AlGaIn2Se4 in P1, under biaxial strain of -1.6% in the (001) plane by r2SCAN meta-GGA → theoretical smallest direct gap 1.398 eV
SbScSe3 in Cc by HSEsol → theoretical smallest direct gap 1.267 eV
Cu2ZrSe2Te in Imm2 by HSE06 hybrid DFT → theoretical smallest direct gap 1.189 eV
Rb6OTe2 in Fm-3m by r2SCAN meta-GGA → theoretical smallest direct gap 1.823 eV
BiGaHf2Ni2 in P-4m2, lattice parameters set to Hf2Pt2GaBi values by QSGW → theoretical smallest direct gap 0.292 eV
Mo3WO12 in Cm by evGW@r2SCAN → theoretical smallest direct gap 3.685 eV
SeTe2 in R3m, under biaxial strain of +2.4% in the (0001) plane by HSE06+D3 → theoretical smallest direct gap 0.967 eV
BGa2P3 in P3m1 by HSE06 hybrid DFT → theoretical smallest direct gap 1.717 eV
BrFSn in P2_1/m, two-dimensional crystal, 3L by HSE06 hybrid DFT → theoretical smallest direct gap 4.253 eV
Hg2S5SeZn4 in R3m, ε_biax = +2% in the (0001) plane, all other strains zero by CAM-B3LYP → theoretical smallest direct gap 4.011 eV, energy relative to the unstrained cell 8.374 meV/atom, mean in-plane stress, positive in tension 2.856 GPa
PtS8Sn2Ti in Cm, pressure: 2 GPa by HSE06 hybrid DFT → theoretical smallest direct gap 0.942 eV
Pb6SSeTe4 in Cm, under biaxial strain of -1% in the (100) plane by r2SCAN+rVV10 → theoretical smallest direct gap 0.663 eV
wurtzite SZn, pressure: 2 GPa by DD-r2SCANH → theoretical smallest direct gap 4.032 eV; vs observed: SZn (2H, P63mc) at ambient pressure: band gap = 3.91 eV (2 K, gap at Gamma)
CdMg2Se4Zn in I-42m by HSE06 hybrid DFT → theoretical smallest direct gap 2.643 eV, hole mass (harmonic mean over directions) 0.399 m_e
rhombohedral AgBiSe2 by HSE06 hybrid DFT → theoretical smallest direct gap 1.516 eV, median energy of the optical transitions 3.209 eV
Cd5SSe4 in I4/mmm by HSEsol → theoretical smallest direct gap 1.210 eV
B-O5V2 in C2/c, +1.5% shear, axes [001] and [010] by GW (G0W0 from HSE06) → theoretical smallest direct gap 3.022 eV; vs observed: unstrained O5V2 (Pmmn): smallest direct gap = 2.3 eV (powder, diffuse reflectance)
Mg2O4Ti in Imma by evGW0@r2SCAN → theoretical smallest direct gap 7.072 eV
GeTe4Zn2 in I-42m by HSE06 hybrid DFT → theoretical smallest direct gap 1.687 eV
Bi2SSe2(001) slab in Pnma, 17.3 Å thick layer by HISS → theoretical smallest direct gap 1.969 eV
MgO3Zn2 in Immm by GLLB-SC → theoretical smallest direct gap 4.117 eV; vs observed: MgO3Zn2 (alloy, P63mc): band gap = 3.99 eV (film, optical transmission)
HfSSe3Sn in Cm by r2SCAN+D3(BJ) → theoretical smallest direct gap 1.355 eV
ClH3Sn in Cmc2_1 by r2SCAN+D3(BJ) → theoretical smallest direct gap 5.046 eV
HfS3Se3Ti2 in P3m1 by EV93 (remark: doubtful: the gap is so narrow that the bands may be crossed or inverted) → theoretical smallest direct gap 0.315 eV
O6PbSb2 in P-31m, under uniaxial strain of +1.5% in the [1-100] direction, other dimensions fixed by HSE06@PBE → theoretical smallest direct gap 3.408 eV
MoN4Na2Sn in I-4 by GGA-PBEsol → theoretical smallest direct gap 1.687 eV
tialite (Al2O5Ti), ε_biax = +1.5% in the (100) plane, all other strains zero by GGA-PBEsol → theoretical smallest direct gap 3.300 eV
Cu2MgSe2(10-11) slab in R-3m, 10.0 Å thick layer by HSEsol → theoretical smallest direct gap 1.538 eV
Ga4BAs5 in R3m, +1% uniaxial strain along [11-20] by HSE06 hybrid DFT → theoretical smallest direct gap 0.572 eV, energy relative to the unstrained cell 0.851 meV/atom, uniaxial stress, positive in tension 1.291 GPa
MgO2Zn in I4_1/amd by vdW-DF3-opt1 → theoretical smallest direct gap 3.113 eV; vs observed: MgO2Zn (alloy, P63mc): band gap = 4.5 eV (film)
Al2PSb(110) slab in I-42d, 8.2 Å thick layer by HSE12 → theoretical smallest direct gap 2.044 eV
CsGaInO4Rb in I-4, pressure: 3 GPa by HSE06 hybrid DFT → theoretical smallest direct gap 4.092 eV